Computed values

When the (010) face of MgCd2Se3 in Imm2 (thickness t = 19.2 Å) is calculated with GGA-PBEsol, the surface EA is 4.6 eV. When the Au 4f7/2 core level of La3Au3Bi4 in I-43d is calculated with HSE, the BE relative to the VBM is 83.54 eV. When Zn2ZrF8 in C2/m is calculated with r²SCAN, the r2SCAN-calculated gap in the absence of spin-orbit effects is 5.36 eV. We ran r²SCAN on Nd2HgO4 in C2/m (remark: without LO-TO splitting) and found that its highest optical phonon frequency at Γ is 661 1/cm. When Ba2YWO6 in C2/m is calculated with r2SCAN+U, the W-site μ_spin magnitude (incl. SOC) is 0.40 μB. We ran r2SCAN+U on hexagonal FeInO3 in P63/mmc (at a temperature of 300 K) and found that its third- to second-order force ratio F3/F2 in percent at classical thermal displacements is 15, its percent 4-phonon contribution to τ⁻¹ of heat-carrying phonons is 3 and its off-diagonal contribution to lattice thermal conductivity in percent is 1. We ran mBEEF on BeAg2SnS4 in I-42m and found that its calculated Eg is 0.9 eV. We ran OFR2 on Sr2TaZrO6 in R-3 (cell parameters taken from Ca2TaZrO6) and found that its N(E) within ~0.2 eV of EF is 0.202 states/eV per atom. We ran r²SCAN on TbNiZn in P-62m and found that its absorptive part of the interband relative permittivity at 0.5 eV is 106, its absorptive part of the interband relative permittivity at 0.75 eV is 56, its absorptive part of the interband relative permittivity at 1 eV is 37, its absorptive part of the interband relative permittivity at 1.25 eV is 31, its absorptive part of the interband relative permittivity at 1.5 eV is 20 and its absorptive part of the interband relative permittivity at 2 eV is 18. When Ba2SrGe2 in Immm is calculated with r²SCAN, the absorptive part of the interband relative permittivity at 0.5 eV is 6.8, the absorptive part of the interband relative permittivity at 0.75 eV is 9.2, the absorptive part of the interband relative permittivity at 1 eV is 8.9, the absorptive part of the interband relative permittivity at 1.25 eV is 9.7, the absorptive part of the interband relative permittivity at 1.5 eV is 17 and the absorptive part of the interband relative permittivity at 2 eV is 17. We ran r²SCAN on SrNiPdSi2 in I-4m2 and found that its reflectivity at 450 nm is 39 %, its reflectivity at 550 nm is 41 %, its reflectivity at 633 nm is 47 % and its reflectivity at 650 nm is 50 %. We ran r2SCAN+U on LaY3Mo4O14 in P-1 and found that its mean Bader atomic volume of lanthanum is 17.2 Å^3, its mean Bader atomic volume of yttrium is 12.4 Å^3, its mean Bader atomic volume of molybdenum is 11.0 Å^3 and its mean Bader atomic volume of oxygen is 12.9 Å^3. When rhombohedral NaN3 is calculated with r²SCAN, the hydrostatic pressure coefficient of the energy gap is -51.1 meV/GPa, the calculated volume deformation potential of the band gap aV is 1.32 eV, the calculated V(∂Eg^dir/∂V) is 0.80 eV and the bulk modulus of elasticity is 25.8 GPa. Experiment gives NaN3 (C2/m) a bulk modulus of 17.56 GPa (equation of state). When Ba2C2At in C2/c is calculated with r2SCAN+rVV10, the Vzz at the Ba nucleus is -5.95 ×10²¹ V/m², the ηQ(Ba) is 0.07, the size of the Ba NMR quadrupolar coupling CQ is 34.0 MHz, the highest nuclear quadrupole resonance frequency of barium is 17.0 MHz, the Vzz at the C nucleus is -6.29 ×10²¹ V/m² and the ηQ(C) is 0.06. We ran r²SCAN on ScRh6Ir in P4/mmm and found that its formation energy per atom is -0.3 eV/atom. When Fe7Mn3 in P3m1 (strained +2.25% in shear between [0001] and [11-20]) is calculated with MEAM (force field), the E_strain is 0.648 meV per atom and the shearing stress is 0.773 GPa. We ran r²SCAN on Y5Fe2Zn in I4/mcm and found that its net magnetization is 0.0 μ_B/atom. We ran r²SCAN on MnGe4Se5 in I4 (remark: not the ground state) and found that its maximum spin magnetic moment on a single atom is 4.526 μB. We ran r²SCAN on a Fe-on-Ni substitution in MnRh4NiGa2 in P4/mmm (on 1 of 4 sublattice sites) and found that its a is 4.231 Å, its lattice parameter c is 5.982 Å, its mean distance between the dopant and its 8 nearest neighbours is 2.576 Å and its volume change per atom is 0.325 %. When Ti6GaC in R-3 is calculated with r²SCAN, the d ln μ/d ln V of the magnetic moment μ is -1.15 and the bulk modulus of elasticity is 128 GPa. We ran r²SCAN on PaCl4F in I4/m and found that its r2SCAN-calculated gap in the absence of spin-orbit effects is 2.64 eV. When SrAg2GaAl in P4/nmm is calculated with r²SCAN, the average Bader charge of Sr is 1.40 e, the average Bader charge of Ag is -1.14 e, the average Bader charge of Ga is -0.06 e and the average Bader charge of Al is 0.94 e. When the hexagonal MoTe2 (0001)/cubic HfO2 (111) heterojunction, coincidence cell 2 is calculated with r2SCAN+rVV10 with HSE06 band edges, the hole barrier from the film into the substrate is 2.77 eV and the electron barrier from the substrate into the film is -1.45 eV. We ran r²SCAN on CaMn4Ga8 in I4/mmm and found that its d ln μ/d ln V of the magnetic moment μ is 0.99 and its bulk modulus of elasticity is 68.6 GPa.